{"compound": "CdRhNiPb", "space_group": "F-43m", "method": "r2SCAN meta-GGA", "average volume per atom [Å³ per atom]": 16.6}
{"compound": "Mn₂TiTe₄", "space_group": "C2/m", "method": "r2SCAN meta-GGA", "Mn spin moment magnitude (with SOC) [μ_B]": 4.29, "Ti spin moment magnitude (with SOC) [μ_B]": 1.01, "net spin moment with SOC [μB per formula unit]": 10.02}
{"compound": "Ba₃HfV₂O₉", "space_group": "C2", "system": "T = 300 K", "method": "r²SCAN+U", "force from third-order IFCs as % of that from second-order IFCs at classical thermal displacements": 14, "percentage share of four-phonon interactions in the scattering of heat-conducting phonons": 3, "off-diagonal contribution to lattice thermal conductivity in percent": 10}
{"compound": "NaTlMg₂F₆", "space_group": "P4/mmm", "method": "r2SCAN meta-GGA", "in-plane (ab) electron effective mass [m0]": 0.45, "m_e* along c [m0]": 2.4}
{"compound": "bixbyite In2O3", "space_group": "Ia-3", "system": "vacancy of O next to interstitial H", "method": "HSE06 hybrid DFT", "remark": "shallow levels aren't counted", "highest stable charge state q_max [e]": 3}
{"compound": "GdCuO2", "space_group": "P63/mmc", "method": "r2SCAN meta-GGA", "mean vibrational wavenumber of the Gd sublattice [cm^-1]": 128, "mean vibrational wavenumber of the Cu sublattice [cm^-1]": 161, "mean vibrational wavenumber of the O sublattice [cm^-1]": 423}
{"compound": "MnCr₂Te₆", "space_group": "C2/m", "method": "r²SCAN+rVV10", "DOS at E_F with SOC [per eV per atom]": 0.34}
{"compound": "Sc₂CoGe₂", "space_group": "C2/m", "method": "r2SCAN meta-GGA", "maximum on-site magnetic moment [μ_B]": 0.98, "spontaneous magnetization [T]": 0.00, "absolute value of the spin polarization at E_F [%]": 0.00, "energy gain of the FM state over the most stable alternative spin configuration [meV per magnetic atom]": -7}
{"compound": "Sr₂BiZrO₆", "space_group": "P2₁/c", "method": "HSE06 hybrid DFT", "calculated fundamental gap including spin–orbit effects [eV]": 0.00}
{"compound": "Sr₂CaAs₂", "space_group": "Ibam", "system": "conduction electrons", "method": "r²SCAN + SOC", "600 K Seebeck coefficient when doped to 1e+18 carriers per cubic centimeter [μV K⁻¹]": -568, "600 K Seebeck coefficient when doped to 1e+19 carriers per cubic centimeter [μV K⁻¹]": -377, "600 K Seebeck coefficient when doped to 1e+20 carriers per cubic centimeter [μV K⁻¹]": -221, "600 K Seebeck coefficient when doped to 1e+21 carriers per cubic centimeter [μV K⁻¹]": -110}
{"compound": "Bi₄O₄Se₃", "space_group": "Amm2", "method": "HSE06 hybrid DFT", "calculated VBM–CBM gap [eV]": 1.23}
{"compound": "alpha-K₂Hg₃Sn₂S₈", "lab value": "volume 27.20 Å³/atom (293 K, diffraction)", "method": "r²SCAN+D4", "average volume per atom [Å³ per atom]": 27.5}
{"compound": "Ru5Rh3", "space_group": "Pmm2", "method": "r2SCAN meta-GGA", "average partial charge on ruthenium by Bader partitioning [e]": 0.06, "average partial charge on rhodium by Bader partitioning [e]": -0.10}
{"compound": "haradaite (SrVSi₂O₇)", "method": "r²SCAN+U", "compression modulus [GPa]": 102}
{"compound": "Bi3InSn2Se8", "space_group": "C2/m", "system": "Li on Sn's site", "method": "DD-RSH-CAM", "(+1/−1) level relative to the valence band maximum [eV]": 0.22, "(+1/−1) level's depth below the conduction band minimum [eV]": 0.37}
{"compound": "Tl₃TeS₃", "space_group": "C2/m", "method": "r²SCAN+rVV10", "enthalpy of formation [eV/atom]": -0.25}
{"compound": "C₂₆H₃₄I₂N₆Ni", "space_group": "P1̄", "method": "r²SCAN+rVV10", "electron effective mass [m0]": 9.20}
{"compound": "Sc₂Ir₅GaB₂", "space_group": "P4/mbm", "method": "r2SCAN meta-GGA", "mean imaginary part of the interband dielectric function from 800 to 2500 nm": 19}
{"compound": "MgSeO4", "space_group": "Pnma", "system": "Mg vacancy", "method": "HSE06 hybrid DFT", "(+4/+2) level relative to the valence band maximum [eV]": 0.27, "(+4/+2) level's depth below the conduction band minimum [eV]": 5.36, "(+2/+1) level relative to the valence band maximum [eV]": 0.54, "(+2/+1) level's depth below the conduction band minimum [eV]": 5.09}
{"compound": "Mn₂SnTe₄", "space_group": "Pnma", "method": "r²SCAN+rVV10", "calculated VBM–CBM gap [eV]": 0.00}
{"compound": "PdPt₆Sb", "space_group": "P4/mmm", "method": "r2SCAN meta-GGA", "imaginary part of the interband dielectric function at 0.5 eV": 124, "imaginary part of the interband dielectric function at 0.75 eV": 80, "imaginary part of the interband dielectric function at 1 eV": 44, "imaginary part of the interband dielectric function at 1.25 eV": 36, "imaginary part of the interband dielectric function at 1.5 eV": 35, "imaginary part of the interband dielectric function at 2 eV": 28}
{"compound": "CrTe(0 0 1) surface", "space_group": "P4/nmm", "method": "r²SCAN+rVV10", "E_surf [J/m^2]": 0.19}
{"compound": "BaPd2S3", "space_group": "P21/m", "method": "r²SCAN+rVV10", "theoretical density [g/cm^3]": 5.27, "E_compound − E_competing phases [meV per atom]": 97, "energy of cohesion [eV/atom]": 4.41}
{"compound": "Hf₅S₈(0001) surface", "space_group": "R3̄m", "system": "Hf-terminated, with 4 S beneath and, on the other side, terminated by 4 S, with 4 Hf beneath", "method": "r2SCAN meta-GGA", "averaged surface energy E_surf [J/m^2]": 0.60, "isotropic part of the mean tensile surface stress [N/m]": -0.7}
{"compound": "glassy 39ZnO·31SnO₂·30MgO", "method": "r²SCAN with HSE06's shift", "remark": "a learned potential made the glass", "RI at 633 nm": 1.960}
{"compound": "TaMn2B4", "space_group": "Immm", "method": "r2SCAN meta-GGA", "m(Mn) [μ_B]": 2.35}
{"compound": "ScTaMn4", "space_group": "F-43m", "system": "double counting: fixed, bands: pbesol, kelvin: 600", "method": "PBEsol+DMFT at 600 K with a fixed double counting", "magnetic-ion contribution to the states at the poorer edge of the DMFT gap (0 if there is no gap or a wide band sets it) [%]": 0.00}
{"compound": "Sr₂CaSbN(1 0 0) surface", "space_group": "P4/mmm", "system": "terminated by a half-occupied layer of SrCaN, with SrSb beneath, from the bulk band edges", "method": "HSE06 hybrid DFT", "conduction band minimum below the vacuum level [eV]": 1.45}
{"compound": "ScZn2", "space_group": "P63/mmc", "system": "(10-11) surface, ending in half a plane of Zn over ScZn", "method": "r2SCAN meta-GGA", "isotropic part of the surface stress tensor (positive for tension) [N/m]": 1.1}
{"compound": "Ca4Nb2O9", "space_group": "P21/c", "system": "W on Nb's site, site 4e at 0.33 0.51 0.16", "method": "DD-RSH-CAM", "(+1/0) level relative to the valence band maximum [eV]": 4.61, "(+1/0) level's depth below the conduction band minimum [eV]": 1.64, "(0/−1) level relative to the valence band maximum [eV]": 5.57, "(0/−1) level's depth below the conduction band minimum [eV]": 0.68, "(−1/−2) level relative to the valence band maximum [eV]": 5.63, "(−1/−2) level's depth below the conduction band minimum [eV]": 0.62}
{"compound": "Mn0.75Fe0.25SiO3", "space_group": "P21/c", "system": "random alloy", "method": "r²SCAN+U", "enthalpy of formation [eV/atom]": -2.65}
{"compound": "Sc3CuAg2", "space_group": "P4/mmm", "method": "r2SCAN meta-GGA", "imaginary part of the interband dielectric function at 0.5 eV": 75, "imaginary part of the interband dielectric function at 0.75 eV": 24, "imaginary part of the interband dielectric function at 1 eV": 9.9, "imaginary part of the interband dielectric function at 1.25 eV": 8.2, "imaginary part of the interband dielectric function at 1.5 eV": 7.1, "imaginary part of the interband dielectric function at 2 eV": 6.6}